Computed values

* rhombohedral CoIr [R3̄m]: r²SCAN Drude plasma frequency 6.24 eV, square root of the mean-square Fermi velocity 4.30 ×10⁵ m/s, ρ·λ 6.38 ×10⁻¹⁶ Ω m², lowest Drude plasma frequency 3.59 eV, largest principal plasma frequency 7.21 eV, ρλ product along the best axis 4.95 ×10⁻¹⁶ Ω m²
* orthorhombic V₂O₃F [Cmcm]: r²SCAN+U E_hull 0.0 meV atom⁻¹, calculated density 4.32 g/cm³; vs expt.: V2O3F (rutile, P42/mnm): density 4.57 g/cm³ (X-ray density, X-ray cell)
* tetragonal Fe₄Zn [I4/m]: r²SCAN formation energy from the elements 0.02 eV atom⁻¹
* Rh3Ga [Pm-3m], (111) surface, 13.1 Å film: r²SCAN N(E) within ~0.2 eV of EF 1.169 states/eV per atom
* monoclinic MgB₂O₄ [C2/c]: r²SCAN + spin-orbit coupling SOC-induced valence-band spin splitting 0.00 meV, valence-band spin-splitting coefficient α 0.00 eV Å, conduction-electron spin splitting 0.00 meV, spin-splitting coefficient αCB 0.00 eV Å
* non-crystalline Hf₂Si₂N₂O₅, O vacancy (VO), average over sites: HSE06 (remark: this method failed its lab check in oxides; a learned potential made the glass) effective Hubbard U in charge state +1 -1.07 eV, effective Hubbard U in charge state 0 1.83 eV, effective Hubbard U in charge state -1 0.03 eV
* cubic BN [F4̄3m]: PET-MAD, Reuss's bound at 300 K, on a structure that the potential relaxed and DFT didn't bulk modulus K 349 GPa; vs expt.: bulk modulus 400 GPa (zinc blende, Brillouin scattering)
* rhombohedral Ba₄SrHf₅O₁₅ [R3̄m]: r²SCAN Ba 5p orbital occupancy per atom 5.9, VBM-referenced center of mass of the occupied Ba 5p partial DOS -10.56 eV, Hf 5d orbital occupancy per atom 1.8, VBM-referenced center of mass of the occupied Hf 5d partial DOS -2.79 eV, O 2p orbital occupancy per atom 5.1, VBM-referenced center of mass of the occupied O 2p partial DOS -1.75 eV
* InGaO2 [R-3m]: r²SCAN zz component of the In electric-field-gradient tensor in its principal axis system 7.62 ×10²¹ V/m², ηQ(In) 0.00, unsigned quadrupole coupling constant (QCC) of In 142 MHz, highest-frequency In NQR line 23.7 MHz, zz component of the Ga electric-field-gradient tensor in its principal axis system 3.08 ×10²¹ V/m², ηQ(Ga) 0.00
* Nb2V3Al [R-3m], Hf substituting for V, 1 in 12: r²SCAN+SOC (remark: doubtful: it includes the strain energy of another functional's geometry) substitution energy 0.85 eV
* Hf5Zn3 [P4/mmm], neutral Zn vacancy (8-fold site), 32-atom cell: PBEsol N(E) within ~0.4 eV of EF 0.686 states/eV per atom
* tetragonal Nb₁₄WIn [P4/mmm]: r²SCAN In 5p orbital occupancy per atom 2.3, DOS-weighted average of E − EF over occupied In 5p states -2.75 eV
* Pnma Ca2Si(100) on P63/mmc MgMoN2(0001): r²SCAN+rVV10 with HSE06 band edges ΔEv (Ca₂Si relative to MgMoN₂) -0.317 eV, ΔEc (Ca₂Si relative to MgMoN₂) -0.920 eV
* francisite-type BiCu₃O₂(SeO₃)₂I: r²SCAN+rVV10 one-dimensional rms displacement of Bi atoms at 0 K 0.032 Å, one-dimensional rms displacement of Cu atoms at 0 K 0.045 Å, one-dimensional rms displacement of Se atoms at 0 K 0.039 Å, one-dimensional rms displacement of I atoms at 0 K 0.044 Å, one-dimensional rms displacement of O atoms at 0 K 0.062 Å
* CaCrTeO6 [P-31c]: r²SCAN density-of-states mass of conduction electrons 15 m0, electron effective density of states (Nc) at 300 K 1.5e+21 cm⁻³, energy of the next same-spin conduction band above the lowest conduction band 0.00 eV, hole mass 11 m0, effective hole mass for density of states calculations 11 m0, valence band effective density of states Nv at 300 K 9.1e+20 cm⁻³
* orthorhombic BaCaTaN₃ [Cmcm], free holes: HSE06 + spin-orbit coupling max. power factor/τ (T = 300 K) 36 ×10¹⁰ W/(m K² s), max. power factor/τ (T = 600 K) 78 ×10¹⁰ W/(m K² s), max. power factor/τ (T = 900 K) 110 ×10¹⁰ W/(m K² s)
* rhombohedral HfNbWC₂ [R3m]: SevenNet-0 (machine-learned potential) bulk modulus K 287 GPa
* Nb2WMo8 [C2/m]: r²SCAN D(EF) 0.48 per eV per atom
* triclinic Bi₆Ti₃TeO₁₈ [P1], Ti antisite on the Te site (TiTe): r²SCAN with HSE06 band edges (remark: further charges may be stable) ZPL energy for electron capture by the +1 charge state 2.90 eV, relaxation energy E_rel (electron capture, initial charge +1) 0.66 eV, average phonon energy for electron capture in charge state +1 72 meV, lower bound to the Huang-Rhys S factor for electron capture at a centre in charge state +1 9.1, classical barrier height Eb for radiationless electron capture at defect charge +1 1.91 eV, luminescence peak if a centre of charge +1 captures an electron radiatively 2.24 eV
* trigonal AgAlS₂ [P3m1]: r²SCAN (remark: without LO-TO splitting) highest phonon wavenumber at q = 0 (without LO–TO splitting) 445 cm⁻¹
* Cu2HgI2Cl2 [P2]: r²SCAN+rVV10 mean Bader basin volume V_Bader of Cu 15.2 Å^3, mean Bader basin volume V_Bader of Hg 26.6 Å^3, mean Bader basin volume V_Bader of I 39.5 Å^3, mean Bader basin volume V_Bader of Cl 28.1 Å^3
* rhombohedral Ba₃In₄O₉ [R32]: AMSET without the carriers' screening of phonons (r²SCAN's bands fitted to HSE06's, with spin-orbit coupling) hole mobility at 600 K (AMSET) 1 cm² V⁻¹ s⁻¹, (S²σ)_max for hole doping (AMSET, T = 600 K) 3.2 μW/(cm K²), AMSET thermopower at 600 K for 10¹⁹ cm⁻³ hole doping 596 μV K⁻¹, maximum p-type thermoelectric figure of merit at 600 K (assumed κL) 0.18, hole mobility μh at 600 K along the second-highest-mobility axis (AMSET) 1 cm² V⁻¹ s⁻¹, hole POP scattering rate at 600 K (undoped crystal) 871.6 per ps
* cubic MgAgP [F4̄3m]: r²SCAN mean onsite force constant of the magnesium atoms 73 N/m, mean onsite force constant of the silver atoms 40 N/m, mean onsite force constant of the phosphorus atoms 114 N/m
* matlockite-type SrClF [P4/nmm], Y substitutional on Sr (YSr): HSE06 (remark: further charges may be stable) donor level (+1/0) above Ev 6.73 eV, donor level (+1/0) below Ec 0.64 eV